Simulation summary

With r2SCAN+U, we obtain for apatite-type Mn3Ba5O12F a Mn-site Vzz of -0.94 ×10²¹ V/m², an asymmetry parameter η of the Mn EFG tensor of 0.29, an absolute value of the nuclear quadrupole coupling constant of manganese of 7.46 MHz, a frequency of the uppermost Mn NQR line of 2.20 MHz, a F-site Vzz of 2.41 ×10²¹ V/m² and an asymmetry parameter η of the F EFG tensor of 0.00.

Calculations on a self-trapped electron in YIrF6 (R-3) with DFT (r2SCAN) yield an EST of 1.69 eV, an energy level below the conduction band minimum of 3.25 eV and an energy cost of the lattice distortion of 1.56 eV.

Calculations on In3Co2Y2 (C2/m) with DFT (r2SCAN) yield an elastic stiffness constant C44 of 53.2 GPa, an elastic stiffness constant C55 of 46.1 GPa, an elastic stiffness constant C66 of 35.3 GPa, an elastic stiffness constant C15 of -2.3 GPa, an elastic stiffness constant C25 of 9.7 GPa and an elastic stiffness constant C35 of 15.3 GPa.

With r2SCAN with spin–orbit coupling, we obtain for Cr5LiTe8 (F-43m) a local orbital moment on Li for spin quantisation along the a axis of -0.002 μB.

Calculations on InCd2Ba2 (Immm) with hybrid DFT (HSE06) yield a formation energy of -0.38 eV per atom.

With DFT-PBEsol, we obtain for GaF3 (R-3c) (temperature: 300) a c-axis lattice thermal conductivity at room temperature (BTE, PBEsol) of 11.43 W/(m K).

Calculations on D03 AlFe3 with DFT (r2SCAN) yield a largest local moment of 2.64 μB, a μ_0M_s of 1.79 T, a Fermi-level spin polarization magnitude of 70 % and an energy of the lowest non-ferromagnetic order relative to the ferromagnetic state of 120 meV per magnetic atom. Measurements on AlFe3 (Fm-3m) find an ordered moment of 2.18 μB (for Fe, the larger of two Fe sites' moments) and a saturation magnetisation of 1.4 T.

With r2SCAN+rVV10, we obtain for C12H12CuN8 (P-1) a distance between the nearest carbon and hydrogen atoms of 1.08 Å, a shortest N–N bond length of 1.16 Å, a distance between the nearest carbon and nitrogen atoms of 1.33 Å, a shortest C–C bond length of 1.38 Å and a distance between the nearest copper and nitrogen atoms of 1.97 Å.

With r2SCAN+rVV10, we obtain for Cs2PbTeSe (P21/m) a me*[010] of 0.17 m_e, an electron effective mass at 15° from the c axis of 2.7 m_e and an effective mass of electrons at an angle of 15° to the normal of the (100) plane of 5.2 m_e.

With DFT (r2SCAN), we obtain for Y2CO (R-3m) an yttrium 4d density of states at the Fermi energy per eV per yttrium atom of 0.015, a carbon 2p density of states at the Fermi energy per eV per carbon atom of 0.045 and an oxygen 2p density of states at the Fermi energy per eV per oxygen atom of 0.007.

With DFT (r2SCAN), we obtain for Pt9Hf2Sc (P4/mmm) an elastic stiffness constant C11 of 346 GPa, an elastic stiffness constant C12 of 186 GPa, an elastic stiffness constant C13 of 187 GPa, an elastic stiffness constant C33 of 344 GPa, an elastic stiffness constant C44 of 136 GPa and an elastic stiffness constant C66 of 135 GPa.

Calculations on GaAlGe2O7 (Cc) with DFT-PBEsol yield an average electron effective mass of 0.34 m_e.

With r2SCAN+rVV10, we obtain for AuRb3Se2 (R-3c) a me* (∥ ab) of 0.70 m_e and a conduction-band effective mass along c of 0.24 m_e.

Calculations on TaCs2SCl5 (I4mm) with rev-vdW-DF2 yield a formation energy of -1.89 eV per atom.

With HSE06+D3, we obtain for Mg2InPN4 (Pc) a net spin moment of 0.00 μB/atom.

With HSE06 with spin–orbit coupling, we obtain for p-type conduction in PbFCl-type CaHCl (P4/nmm) a maximum S²σ/τ at room temperature of 11 ×10¹⁰ W/(m K² s), a maximum S²σ/τ at 600 K of 21 ×10¹⁰ W/(m K² s) and a maximum S²σ/τ at 900 K of 29 ×10¹⁰ W/(m K² s).

Calculations on Rh4TaMg3 (R-3m) with DFT (r2SCAN) yield a volume-normalized absorption cross section of a small nanosphere in water (400–700 nm) of 15 μm²/μm³ and a volume-normalized absorption cross section of a small nanosphere in water (700–1350 nm) of 5.6 μm²/μm³.

Calculations on a chemically disordered alloy of Ti0.75Mg0.25B2 (P6/mmm) with DFT (r2SCAN) yield a mixing enthalpy ΔH_mix of 42.8 meV atom⁻¹, an interaction parameter Ω of 0.685 eV per shared site, a D_calc of 4.03 g/cm3 and a volume expansion relative to Vegard's rule of -0.4 %.

With DFT (r2SCAN), we obtain for Al2TiSi (I4/mmm) a real part of the dielectric function at 633 nm of 14 and an imaginary relative permittivity (2nk) at 633 nm of 33.

With DFT (r2SCAN), we obtain for AlN (R3m) a directional harmonic mean hole mass ⟨1/mh*⟩⁻¹ of 0.759 m_e.

Calculations on Mg4Te3S (Pmn2_1) with DFT (r2SCAN) yield a powder d_eff of 2.93 pm/V, a max. d_SHG (all polarizations parallel) of 4.15 pm/V and a Miller δ of 0.055 pm/V.

With HSE06 with spin–orbit coupling, we obtain for p-type conduction in Ga2Ag2Te3Se (C2) a maximum S²σ/τ at room temperature of 5.3 ×10¹⁰ W/(m K² s), a maximum S²σ/τ at 600 K of 18 ×10¹⁰ W/(m K² s) and a maximum S²σ/τ at 900 K of 32 ×10¹⁰ W/(m K² s).

With DFT (r2SCAN), we obtain for ScAl3 (R-3m) an electronic DOS at the Fermi energy of 0.29 per eV per atom.

With DFT (r2SCAN), we obtain for kröhnkite-type Na2Cd(SeO4)2·2H2O an elastic stiffness constant C46 of 0.3 GPa.